crystal; space group; case; method; volume [Å³/atom]; measured
ordered Hg0.2Cd0.8S0.2Se0.8; R3m, no. 160; -; Stillinger-Weber (force field); 27.2; -
HgCu2Nd2; Cmmm, no. 65; -; rev-vdW-DF2; 22.5; -
PtNi4V3; I4/mmm, no. 139; -; DFT-r2SCAN; 12.0; -
MnTi4Hf; C2/m, no. 12; -; DFT-r2SCAN; 16.6; -
hafnium dodecaboride (HfB12); Fm-3m, no. 225; -; DFT-r2SCAN; 7.7; -
GaAuYMg; F-43m, no. 216; -; MACE-MPA-0 (machine-learned potential); 20.7; -
RhCo3Cs2F12; C2/m, no. 12; -; r²SCAN+U; 15.7; -
Sc8Ti9RhB36; R-3m; -; DFT-r2SCAN; 9.2; -
chalcopyrite copper gallium diselenide; I-42d, no. 122; +1.6% (110) biaxial strain; DFT-HSE06; 22.6; unstrained CuGaSe2 (I-42d): volume 21.76 Å³/atom (293 K, diffraction)
GaLiSTe; Cc, no. 9; -; DFT-PBEsol; 24.1; -
L10 PdPt; -; -; DFT (LDA); 14.4; -
Mo4TaTi; F-43m, no. 216; -; PET-OMAD-S (machine-learned potential); 16.5; -
Ir4GeSi3; Pm; -; DFT-r2SCAN; 14.5; -
W3Ta; P4/mmm, no. 123; -; DFT-HSE06; 16.2; -
Sn2Ba6NI; P21/c, no. 14; -; HSEsol; 39.7; -
Sn5ZnIr4TaSc4Li5; I-4, no. 82; -; r²SCANh; 16.6; -
PtSc6SeS; P-6, no. 174; -; DFT-HSE06; 19.7; -
Cs3Bi2P3S12; P21/c; -; r²SCAN+rVV10; 28.2; -
FePt; Pmma; -; DFT-r2SCAN; 14.0; FePt (P4/mmm): volume 13.70 Å³/atom (diffraction)
Zn2Rh3MgY3; Amm2, no. 38; -; DFT-r2SCAN; 19.3; -
ordered Hf0.5Ti0.5MoO5; P-1, no. 2; [001] axis strained uniaxially by +1.6%; r²SCAN+rVV10; 14.5; -
Sr2PtAg3Sn4; P-4m2; -; DFT-r2SCAN; 25.0; -
NiV8; I4/mmm, no. 139; -; DFT-r2SCAN; 12.9; -
Mn4V3Si; Pmmm, no. 47; -; DFT-PBEsol; 11.2; -